compound & space group & theory & remark & result & measured \\
\hline
Ag2Au3Ga2 & C2/m, No. 12 & DFT (r2SCAN) & - & plasma energy 6.46 eV; vF,rms 10.3 ×10⁵ m/s; ρ0λ product 12.9 ×10⁻¹⁶ Ω m²; minimum plasma frequency 5.88 eV; plasma frequency along the direction where it is highest 7.39 eV; product of resistivity and electron mean free path along the most favourable axis 10.7 ×10⁻¹⁶ Ω m² & - \\
CaGa2Si2O8 & P-1 & r2SCAN+rVV10 & - & crystallographic density Dx 3.55 g/cc; formation energy ΔEcp relative to the most competing phases 40 meV/atom; cohesive energy (E_coh) 5.92 eV atom⁻¹ & - \\
FeNi & P-3m1, No. 164 & DFT (r2SCAN) & - & m(Fe) 2.84 Bohr magnetons; m(Ni) 0.77 Bohr magnetons & Fe0.5Ni0.5 (alloy, Fm-3m): ordered moment 0.67 μB (for Ni, neutron diffraction and magnetometry); FeNi (alloy, Fm-3m): ordered moment 2.6 μB (for Fe, neutron diffuse scattering) \\
Cd3PClI2 & Pm, No. 6 & HSE12s & without LO-TO splitting & highest-frequency Γ mode without LO–TO splitting 340 cm⁻¹ & - \\
Sr2AgAu6Zn & C2/m, No. 12 & DFT (r2SCAN) & - & plasma energy 4.15 eV; vF,rms 6.69 ×10⁵ m/s; ρ0λ product 19.8 ×10⁻¹⁶ Ω m²; minimum plasma frequency 3.42 eV; plasma frequency along the direction where it is highest 4.92 eV; product of resistivity and electron mean free path along the most favourable axis 14.4 ×10⁻¹⁶ Ω m² & - \\
SrLaIn6 & Pmm2 & DFT (r2SCAN) & - & unscreened Drude plasma frequency ħω_p 3.90 eV; lowest of the three principal unscreened plasma energies 2.57 eV; lowest plasmon energy 11.26 eV; plasmonic figure of merit −ε′/ε″ at 633 nm 0.28; solar-weighted absorptance of an optically thick sample 33 %; visible transmittance T_vis at a film thickness of 10 nm 19 % & - \\
Cu2MgIn2S5 & Cm, No. 8 & hybrid DFT (HSE06) & - & calculated energy band gap 1.26 eV & - \\
Ca2NiCoN2 & Pmmm & DFT (r2SCAN) & - & Ni NQCC (absolute value) 9.65 MHz; highest Ni NQR frequency 4.83 MHz; zz component of the Co electric-field-gradient tensor in its principal axis system 1.18 ×10²¹ V/m²; ηQ(Co) 0.76; Co NQCC (absolute value) 11.9 MHz; highest Co NQR frequency 2.40 MHz & - \\